First-principles data

[DFT-r2SCAN] Sr2Ag2Sn3 [No. 12]: DOS at E_F = 0.48 per eV per atom
[RPBE] (010)-oriented Pd16B3 surface [No. 15]: work function φ = 4.83 eV
[r2SCAN with HSE06 band edges] AgCu3O2 [R-3m], interstitial O, in the growth that favours it most: defect formation energy at the valence band maximum (q = -2) = 4.75 eV
[DFT-HSE06] (100)-oriented Cd2UO5 surface [No. 15], terminated by O over Cd, from the bulk band edges: VBM depth below vacuum = 7.25 eV
[r2SCAN+rVV10] P [Amm2]: average volume per atom = 21.4 Å^3/atom [lab value: P (Cmce): volume 19.03 Å³/atom (293 K, diffraction)]
[DFT-PBEsol] Sr2CaSnTe4 [No. 10]: mean high-frequency relative permittivity = 8.665, long-wavelength index of refraction (isotropic average) = 2.944
[DFT-r2SCAN] (100)-oriented C15 NpOs2 surface, terminated by a half-occupied layer of Np over 2 Os: directionally averaged tensile surface stress = 1.6 N/m
[DFT-r2SCAN] ScAgGe2 [No. 123] (remark: metallic, and in good metals electrons carry most of the heat): bulk modulus divided by modulus of rigidity = 3.84, speed of sound (longitudinal) = 4.23 km s⁻¹, transverse sound velocity = 1.86 km s⁻¹, average sound velocity = 2.10 km s⁻¹, θ_Debye = 239 K, κ_L,min = 0.65 W/m·K
[r2SCAN+rVV10] Fm-3m TbN(100) on F-43m AlP(100): work of separation (WoS) = 1.65 J m⁻², shortest nearest-neighbour distance across the interface = 1.87 Å, interface dipole barrier = -2.26 eV
[r2SCAN+rVV10] tetragonal GeO2(110)/trigonal Tm2O2S(0001) interface, lattice match 2: work of separation (WoS) = 0.537 J m⁻², shortest nearest-neighbour distance across the interface = 2.47 Å, interface dipole barrier = -0.292 eV
[DFT-r2SCAN] Li3PuTi2S6 [No. 12]: DOS at E_F = 0.21 per eV per atom
[DFT-r2SCAN] GaAl(PO4)2 [No. 5]: elastic constant C44 = 47.8 GPa, elastic constant C55 = 46.6 GPa, elastic constant C66 = 20.9 GPa, elastic constant C15 = 0.2 GPa, elastic constant C25 = 1.3 GPa, elastic constant C35 = -1.1 GPa
[r2SCAN+U] K2MgNiF6 [P4/mmm]: energy separation to the next valence band of the same spin = 0.00 eV
[DFT-r2SCAN] LiPdPt6 [Fm-3m]: unscreened free-electron (Drude) plasma energy = 6.45 eV, −ε_1/ε_2 at 633 nm = 1.1, α_s (opaque sample) = 21 %, daylight transmittance of a 10 nm film = 19 %, average interband contribution to Im(ε) in the 800–2500 nm range = 59
[DFT-r2SCAN] BaRh3Ga2 [No. 191]: average volume per atom = 18.3 Å^3/atom
[DFT-PBEsol] SiSTe [No. 10]: density of states within about 0.2 eV of the Fermi energy = 0.180 states/eV per atom
[r2SCAN+rVV10] Co2AsTe2 [No. 194]: formation energy = -0.17 eV/atom
[DFT-r2SCAN] (010)-oriented tungsten diphosphide surface [No. 36], terminated by P over W: surface energy = 1.54 J m⁻²
[DFT-PBEsol] Sc2InGaO6 [No. 164], uniaxial strain ε = -2% along [0001]: calculated energy gap = 2.17 eV
[r2SCAN+rVV10] Na3Tl3CaBr8 [No. 166]: effective hole mass parallel to the ab plane = 2.1 m0, m_h* along c = 0.39 m0
[DFT-r2SCAN] Ga5Ge [No. 65]: imaginary dielectric function ε_2 (interband only) at 0.5 eV = 168, imaginary dielectric function ε_2 (interband only) at 0.75 eV = 80, imaginary dielectric function ε_2 (interband only) at 1 eV = 62, imaginary dielectric function ε_2 (interband only) at 1.25 eV = 63, imaginary dielectric function ε_2 (interband only) at 1.5 eV = 46, imaginary dielectric function ε_2 (interband only) at 2 eV = 26
[r2SCAN with spin–orbit coupling] LaCo2PN [No. 63]: m_L(Co) with spins along the c direction = 0.080 Bohr magnetons, Co orbital moment for magnetization along the a axis = 0.074 Bohr magnetons
[DFT-HSE06] BaEu2Cu6Al3 [No. 12]: magnetic moment per atom = 1.24 μ_B/atom
[DFT-r2SCAN] Ta5Ge3 [I4/mcm]: elastic constant C11 = 401 GPa, elastic constant C12 = 144 GPa, elastic constant C13 = 117 GPa, elastic constant C33 = 345 GPa, elastic constant C44 = 85.1 GPa, elastic constant C66 = 124 GPa
[DFT-r2SCAN] HoOsB2 [No. 62]: imaginary dielectric function ε_2 (interband only) at 3 eV = 12, imaginary dielectric function ε_2 (interband only) at 5 eV = 9.9
[r2SCAN+D3(BJ)-ATM] Ca2Pt7GaP3 [No. 119]: density of states within about 0.4 eV of the Fermi energy = 0.318 states/eV per atom
[DFT-r2SCAN] alpha-lithium aluminium oxide [No. 166], temperature: 300: κ_ph ∥ c (300 K, BTE, r2SCAN) = 10.91 W/m·K [lab value: LiAlO2 (P41212): thermal conductivity 13.5 W/(m K) (300 K, experimental value quoted from Ortiz et al.)]
[r2SCAN+U] CsCrF3 [No. 140]: m_e* (∥ ab) = 7.3 m0, electron effective mass along c = 1.1 m0
[AM05] Sr2BiInS5 [Cmc21]: electron band mass = 0.29 m0
[DFT-r2SCAN] SrAlRuO6 [No. 149], at 300 kelvin: lattice component of thermal conductivity (κ_l) = 3.2 W/m·K, κ_L (isotopically pure) = 3.2 W/m·K, phonon thermal conductivity κ_ph in grains of size 100 nm = 2.6 W/m·K, phononic thermal diffusivity = 1.4 mm²/s, isochoric heat capacity per unit volume = 2.37 MJ/(m³ K), anharmonic phonon line width in % of frequency (heat-capacity-weighted average) = 3.1
[r2SCAN+rVV10] YbTe2 [No. 129]: calculated energy gap = 0.00 eV
[DFT (LDA)] TaCoGe [No. 62]: density of states within about 0.4 eV of the Fermi energy = 0.551 states/eV per atom